fcc Ga by DFT-PBEsol → average volume per atom 18 Å³ per atom [experimental value: Ga (Cmcm): volume 18.68 Å³/atom (257 K, diffraction)]
monoclinic NiAg2 (C2/m, #12), at a pressure of 16 GPa by DFT-PBEsol → average volume per atom 13 Å³ per atom
orthorhombic Na2CuSbS4 (Amm2, #38), biaxial ε_∥ = -3%, (001) plane by MACE-MPA-0 (machine-learned potential) (remark: doubtful: it relaxed to a cell whose proportions differ from the given one's by over 8%) → average volume per atom 26 Å³ per atom
cubic Cs2CuPbF6 (Fm-3m, #225) by SevenNet-l3i5 (machine-learned potential) → average volume per atom 19 Å³ per atom
Y3Ge2 (R-3m) by HSE06+D3(BJ) → average volume per atom 29 Å³ per atom
LuFeNO (P4/mmm) by DFT-PBEsol → average volume per atom 11 Å³ per atom
Sr2YMnO5 (P4/nmm) by r2SCAN+U → average volume per atom 14 Å³ per atom
triclinic C22H18CuLu2N2O18 (P-1, #2) by r2SCAN+rVV10 → average volume per atom 10 Å³ per atom
tetragonal Nb2MoNi (P4/mmm, #123) by PET-OMat-S (machine-learned potential) → average volume per atom 16 Å³ per atom
orthorhombic LiCeGe2 (Pnma, #62) by DFT-r2SCAN → average volume per atom 21 Å³ per atom [experimental value: volume 20.87 Å³/atom (200 K, diffraction)]
TlSe-type TlInTe2 by r2SCAN+rVV10 → average volume per atom 33 Å³ per atom [experimental value: volume 32.28 Å³/atom (diffraction)]
orthorhombic LuCoC2 (Amm2, #38) by r2SCAN0 → average volume per atom 11 Å³ per atom
cubic Cs2AgBiBr6 (Fm-3m, #225) by AM05 → average volume per atom 36 Å³ per atom
tetragonal MgZr2Au3 (P4/mmm, #123) by EAM (force field) (remark: doubtful: it relaxed to a cell whose proportions differ from the given one's by over 8%) → average volume per atom 21 Å³ per atom
Y6AlGaN2 (Fm-3m) by DFT-r2SCAN → average volume per atom 21 Å³ per atom
monoclinic Ca8Pd2Ga (Cm, #8) by DFT-r2SCAN → average volume per atom 31 Å³ per atom
monoclinic Sr2VO3(PO4) (Cm, #8) by DFT-r2SCAN → average volume per atom 16 Å³ per atom
rhombohedral PtTe2 (R-3m, #166) by r2SCAN+rVV10 → average volume per atom 27 Å³ per atom [experimental value: PtTe2 (P-3m1): volume 24.43 Å³/atom (diffraction)]
Ca2NbIr4Ge3 (P-4m2) by DFT-r2SCAN → average volume per atom 18 Å³ per atom
L12 VPd3 by DFT-r2SCAN → average volume per atom 15 Å³ per atom [experimental value: VPd3 (I4/mmm): volume 14.34 Å³/atom (diffraction)]
monoclinic Sn2VO4F (P2_1/c, #14) by r2SCAN+rVV10 → average volume per atom 13 Å³ per atom
orthorhombic InBiPo (Pnma, #62) by r2SCAN+rVV10 → average volume per atom 36 Å³ per atom
tetragonal BaAgCdGaPo4 (I-4, #82) by HSE06+D3 → average volume per atom 33 Å³ per atom
Cu4ZnCdSi2S4Se4 (P1), +0.5% uniaxial strain along [010] by MACE-MPA-0 (machine-learned potential) → average volume per atom 21 Å³ per atom